Computed values

[r²SCAN+rVV10 with HSE06 band edges] orthorhombic GeS, Ni_Ge center, in the growth that favours it most (remark: further charges may be stable): charge-state +2 formation energy (EF at the VB maximum) = 1.94 eV, charge-state 0 formation energy (EF at the VB maximum) = 1.16 eV, charge-state -1 formation energy (EF at the VB maximum) = 2.11 eV, charge-state -2 formation energy (EF at the VB maximum) = 3.37 eV, charge-state -3 formation energy (EF at the VB maximum) = 4.61 eV, charge-state -4 formation energy (EF at the VB maximum) = 6.31 eV
[DFT (LDA)] greenockite (CdS), +1.5% biaxial strain in the (11-20) plane: volume = 24.4 Å^3/atom; vs observed: unstrained CdS (P63mc): volume 25.12 Å³/atom (diffraction)
[DFT (r2SCAN)] YMn3Ni2 (Cmmm): bare Drude plasma energy = 2.69 eV, ħω of the lowest plasmon = 13.71 eV, −Re(ε)/Im(ε) at a wavelength of 633 nm = 0.11, solar-weighted absorptance of an optically thick sample = 41 %, daylight transmittance of a 10 nm film = 24 %, ⟨ε2^inter⟩ (800–2500 nm) = 41
[hybrid DFT (HSE06)] Zr3GeN (Cmcm), Sc_Zr center (14-fold site), 1 in 18: near-Fermi-level density of states (DOS, window half-width ≈ 0.4 eV) = 0.373 states/eV per atom
[DFT (r2SCAN)] calcite-type TiBO3 (R-3c): calculated bandgap energy = 0.41 eV
[DFT (r2SCAN)] Cs2Bi2Ga2O7 (P-3m1): effective mass of electrons in the (001) plane = 0.70 m0, effective mass of electrons along the crystallographic c axis = 1.8 m0
[HSE06 + spin-orbit coupling] SrGa2Te4 (I422): Seebeck coefficient S (undoped, DOS scattering, 600 K) = -560 μV K⁻¹, Seebeck coefficient S (undoped, DOS scattering, 900 K) = -412 μV K⁻¹
[DFT (r2SCAN)] amorphous SiO2/HfO2 stack with an oxide layer whose cations are 75% titanium and 25% cesium (remark: a learned potential made the glass): ΔVth = -0.585 V, additional thickness = 2.82 angstrom, energy per cation relative to the crystalline oxide = -0.609 eV